First-principles data

A free-standing 2D crystal of Sn3GeS4Se4 was studied in r²SCAN, where its theoretical largest gap near E_F equals 0.829 eV and its theoretical E_LUMO − E_HOMO equals 0.829 eV.
Within HISS, a tin substitutional on lead (Sn_Pb) in orthorhombic PbClBr in Pnma (sublattice concentration 1/8) is found to have a theoretical largest gap near E_F of 4.250 eV and a theoretical E_LUMO − E_HOMO of 4.250 eV.
Within HSE06, zinc-blende indium arsenide is found to have a theoretical largest gap near E_F of 0.372 eV and a theoretical E_LUMO − E_HOMO of 0.372 eV. Experimentally, InAs (F-43m) has a band gap of 0.36 eV (cubic, 300 K).
Within GW (G₀W₀@HSE06), trigonal W2SSeTe2 in P3m1 is found to have a theoretical largest gap near E_F of 0.992 eV and a theoretical E_LUMO − E_HOMO of 0.992 eV.
trigonal tristrontium dibismuthide in P-3m1 was studied in HSE06, where its theoretical largest gap near E_F equals 0.642 eV and its theoretical E_LUMO − E_HOMO equals 0.642 eV.
A scandium substitutional on magnesium (Sc_Mg) (4-fold site) in trigonal Mg3Nb6O11 in P-3m1 (sublattice concentration 1/6) was studied in HSE06, where its theoretical largest gap near E_F equals 0.945 eV and its theoretical E_LUMO − E_HOMO equals 0.000 eV.
Within GLLB-SC, YSc2In3N6 in Pmm2 is found to have a theoretical largest gap near E_F of 2.382 eV and a theoretical E_LUMO − E_HOMO of 2.382 eV.
A bromine substitutional on sulfur (Br_S) (site 1 of 3) in wurtz-stannite copper cadmium tin sulfide (sublattice concentration 1/16) was studied in GGA-PBEsol, where its theoretical largest gap near E_F equals 0.565 eV and its theoretical E_LUMO − E_HOMO equals 0.000 eV. As measured, undoped Cu2CdSnS4 (tetragonal, I-42m) has a band gap of 1.38 eV.
Within optB88-vdW, a neutral magnesium interstitial (Mg_i) in orthorhombic MgSe2 in Pnnm (supercell of 24 atoms) is found to have a theoretical largest gap near E_F of 1.004 eV and a theoretical E_LUMO − E_HOMO of 1.004 eV.
Within RS-DDH, TlZnCl3 in Cc is found to have a theoretical largest gap near E_F of 6.731 eV and a theoretical E_LUMO − E_HOMO of 6.731 eV.
Cl substituting for O (5-fold site) in RbLiCrO4 in P31c (1 in 24) was studied in GGA-PBEsol, where its theoretical largest gap near E_F equals 2.745 eV.
Within HISS, M-gadolinium niobate is found to have a theoretical largest gap near E_F of 5.823 eV, a theoretical E_LUMO − E_HOMO of 5.823 eV and a maximum local spin moment of 6.938 Bohr magnetons. Experiment gives it an optical gap of 4.93 eV (from a fit that allows for excitons, at an unstated temperature, by diffuse reflectance, on a powder).